DFT results

| compound | symmetry | system | measured | theory | remark | result |
|---|---|---|---|---|---|---|
| Tl2WO4 | P-3m1 | - | Tl2WO4 (hexagonal): density 7.854 g/cm³ | DFT-PBE | - | density 7.21 g/cm3; energy relative to competing phases -161 meV per atom; energy of cohesion 5.21 eV atom⁻¹ |
| CaHfN2 | R-3m | - | - | r²SCAN+rVV10, under hydrostatic pressure | - | bulk modulus under hydrostatic pressure 185 GPa |
| AgCu2PS4 | Pmn2_1 | - | - | DFT-r2SCAN | - | density 4.43 g/cm3; energy relative to competing phases -2 meV per atom; energy of cohesion 3.57 eV atom⁻¹ |
| CsKH2 | R-3m | start: HSE06 | - | derived from G₀W₀@HSE06 | - | G₀W₀ quasiparticle gap opening relative to HSE06 1.82 eV |
| LaNi12Be | Fm-3c | - | - | r²SCAN+rVV10 | - | density 8.40 g/cm3; energy relative to competing phases 34 meV per atom; energy of cohesion 4.92 eV atom⁻¹; DOS at E_F 1.07 per eV per atom |
| NdAlSi | I4_1md | - | - | DFT-PBEsol | - | PBEsol (∂P/∂T)_V at 300 K 2.54 MPa/K; magnitude of the average linear CTE at 300 K from PBEsol 9.7 ppm/°C |
| Gd2YbMg2 | I4/mmm | - | - | DFT-PBE | - | bulk modulus B 32 GPa |
| YSeCl | Pmmn | gap: HSE06, wavelength: 589, thickness: 500 | - | an independent-particle absorption spectrum (r²SCAN+D4, shifted to HSE06's gap) | - | V_d 14.1 |
| RbGeBr3 | R-3 | - | RbGeBr3 (Pna21): volume 34.80 Å³/atom (diffraction) | r²SCAN+rVV10 | - | volume 36.9 A^3/atom |
| La12PdGa3 | Im-3m | - | - | DFT-r2SCAN | - | magnetic moment 0.00 μB per atom |
| ScZr2S4 | P4/mmm | - | - | DFT-r2SCAN | - | formation enthalpy -1.86 eV atom⁻¹ |
| MoTeO6 | R-3 | - | - | derived from perturbation theory for the dielectric response (r²SCAN) | - | refractive index for light polarised along the slowest principal axis 2.59; max. principal BEC of Mo 8.96 e |
| LiTlAl2Te4 | I422 | - | - | DFT-HSE06 | - | calculated smallest direct gap 2.39 eV |
| VFeAs2 | Pmn21 | (101) surface | - | RPBE | - | RPBE ΔE_ads(*H) -0.12 eV; RPBE ΔE_ads(*S) -0.93 eV; RPBE adsorption energy difference E_ads(H) − E_ads(S) 0.82 eV |
| HgAl2CrF8 | Cmmm | - | - | r²SCAN+U | - | magnetic moment 0.00 μB per atom |
| Ba2YbCl6 | P-3m1 | - | - | r²SCAN+rVV10 | - | calculated E_gap 1.01 eV |
| Li3PdH4 | P-6m2 | - | - | DFT-PBEsol | - | volume 8.3 A^3/atom |
| Mn3ZnN | Pm-3m | - | - | DFT-PBE | - | magnetic moment 0.00 μB per atom |
| Hf4C3N | R-3m | Cl replacing C (site 2 of 2), sublattice concentration 1/12 | - | PET-OMat-S (machine-learned potential) | - | substitution energy E_sub 1.66 eV |
| ZrPdAu | P4/mmm | - | - | r²SCAN+rVV10 | - | magnetic moment 0.00 μB per atom |
| Sc6OsBi2 | P-62m | - | - | DFT-r2SCAN | - | magnetic moment 0.00 μB per atom |
| Na3Mg(CO3)2Cl | Fd-3 | - | - | DFT-r2SCAN | - | ε(0) 5.6 |
| CaThF6 | Fm-3m | - | - | PBE0 | - | formation enthalpy -4.21 eV atom⁻¹ |
| 211 MAX phase Nb2AlC | - | - | - | DFT-PBE | - | density of states within about 0.2 eV of the Fermi energy 0.410 states/eV per atom |
| EuAlBS4 | I222 | - | - | r²SCAN+rVV10 | - | density 3.68 g/cm3; energy relative to competing phases 40 meV per atom; energy of cohesion 4.87 eV atom⁻¹ |
| Nb3VFe4Sb4 | P-43m | - | - | PET-OMAD-S (machine-learned potential) | - | bulk modulus B 177 GPa |
| Bi2O3 | P-42_1c | - | density 9.17 g/cm³ (β, metastable phase); Bi2O3 (P21/c): cohesive energy 3.5977 eV per atom (298 K, enthalpy of atomisation at 298.15 K) | DFT-r2SCAN | - | density 8.91 g/cm3; energy relative to competing phases 8 meV per atom; energy of cohesion 3.89 eV atom⁻¹ |
| Sr3AsCl3 | Pm-3m | - | - | DFT-HSE06 | - | calculated smallest direct gap 2.48 eV; density 3.25 g/cm3; energy relative to competing phases -8 meV per atom |
| CsCdIn6 | R-3m | - | - | DFT-r2SCAN | - | majority-minus-minority spin polarisation of the current 0.0 %; minimum plasma energy ħω_p over all directions 2.23 eV; ħω_p (largest principal component) 2.64 eV; ρλ product 42.9 10⁻¹⁶ Ω m²; ρλ along the best axis 34.4 10⁻¹⁶ Ω m²; resistivity × electron MFP, worst axis 48.9 10⁻¹⁶ Ω m² |
| orthorhombic OsB2 | Pmmn | (010) biaxial strain, ε = -1.2% | - | DFT-PBE | - | density of states within about 0.2 eV of the Fermi energy 0.197 states/eV per atom; strain energy 5.682 meV per atom; average in-plane normal stress (+ tensile, − compressive) -8.320 GPa |
| Cs2CrCl6 | I4/mmm | - | - | DFT-r2SCAN | the magnetic order is undecided | site magnetic moment (max.) 1.96 Bohr magnetons; volume magnetization μ_0M 0.00 T; energy of the lowest non-ferromagnetic order relative to the ferromagnetic state 0.0 meV per magnetic atom |
| zinc-blende AlAs | F-43m | -0.8% biaxial strain in the (111) plane | unstrained AlAs (F-43m): volume 22.67 Å³/atom (diffraction) | DFT-r2SCAN | - | volume 22.6 A^3/atom |